Lattice constant a: calculated and measured

UAs2 (P4/nmm). Experiment gives 3.95 Å (Fe2As type, x-ray diffraction), 3.954 Å (Cu2Sb type (C38), X-ray powder diffraction), 3.96 Å (tetragonal anti-Cu2Sb type, powder, energy-dispersive X-ray diffraction) and 3.962 Å (Cu2Sb type). Calculations give 3.909 Å with DFT (PBEsol), 3.965 Å with DFT (PBE), 3.952 Å with rev-vdW-DF2, 3.972 Å with r²SCAN+rVV10, 3.982 Å with DFT (r2SCAN), 3.92 Å with PBE+D3, 3.987 Å with revPBE and 3.887 Å with DFT (LDA).

HgPo (Fm-3m). Experiment gives 6.25 Å (fcc). Calculations give 6.247 Å with DFT (r2SCAN).

MgRuSn4 (I4/mcm). Experiment gives 6.747 Å (diffraction). Calculations give 6.738 Å with DFT (PBEsol), 6.85 Å with DFT (PBE) and 6.783 Å with DFT (r2SCAN).

L21 ErCu2In. Measurements give 6.581 Å (MnCu2Al type) and 6.552 Å (diffraction). Calculations give 6.524 Å with DFT (PBEsol).

hcp Ar (P63/mmc). Experiment gives 3.76 Å (β (hcp, Mg type)) and 3.761 Å (hcp, 4 K, metastable). Calculations give 3.916 Å with HSE06+D3.

MgCrF6 (R-3). Measurements give 5.091 Å (LiSbF6 type). Calculations give 5.105 Å with DFT (PBEsol) and 5.022 Å with DFT (r2SCAN).

K2HgO2 (I4/mmm). Measurements give 3.92 Å (diffraction) and 3.928 Å (diffraction). Calculations give 3.899 Å with DFT (r2SCAN), 3.997 Å with DFT (PBE) and 3.892 Å with DFT (PBEsol).

YCo2B2 (I4/mmm). In the lab it is 3.56 Å (298 K), 3.561 Å (powder, X-ray diffraction), 3.563 Å (diffraction) and 3.562 Å (body-centred tetragonal, polycrystal, XRD Rietveld refinement). Calculations give 3.531 Å with DFT (r2SCAN), 3.511 Å with DFT (PBEsol) and 3.546 Å with DFT (PBE).

ZrTe (P-6m2). Experiment gives 3.763 Å (diffraction) and 3.764 Å (295 K, powder X-ray diffraction). Calculations give 3.736 Å with DFT (PBEsol), 3.795 Å with DFT (PBE) and 3.806 Å with DFT (r2SCAN).

ThCr2Si2-type BaRu2As2. In the lab it is 4.152 Å (ThCr2Si2-type tetragonal, 300 K, powder XRD). Calculations give 4.145 Å with DFT (PBEsol), 4.164 Å with DFT (r2SCAN) and 4.195 Å with DFT (PBE).

Ti2Sn (P63/mmc). Experiment gives 4.65 Å (hP6) and 4.653 Å (Ni2In type). Calculations give 4.752 Å with DFT (PBE), 4.691 Å with DFT (PBEsol) and 4.73 Å with DFT (r2SCAN).

RbAu3Se2 (P-3m1). Measurements give 6.112 Å (single crystal, single-crystal diffraction). Calculations give 6.043 Å with DFT (PBEsol), 6.284 Å with DFT (PBE) and 6.259 Å with hybrid DFT (HSE06).

PbFI (P4/nmm). In the lab it is 4.235 Å (PbFCl type), 4.237 Å (293 K, diffraction) and 4.23 Å. Calculations give 4.204 Å with hybrid DFT (HSE06), 4.224 Å with DFT (PBE), 4.217 Å with r²SCAN+rVV10, 4.218 Å with DFT (r2SCAN), 4.22 Å with rev-vdW-DF2 and 4.159 Å with DFT (PBEsol).

CePtIn (P-62m). Experiment gives 7.653 Å. Calculations give 7.489 Å with DFT (PBEsol) and 7.409 Å with DFT (LDA).

MgCu2-type EuAl2. Measurements give 8.121 Å (Cu2Mg type). Calculations give 7.948 Å with DFT (PBEsol).

Mn2N (P63/mmc). Measurements give 2.83 Å (ζ, hP3). Calculations give 2.606 Å with DFT (r2SCAN).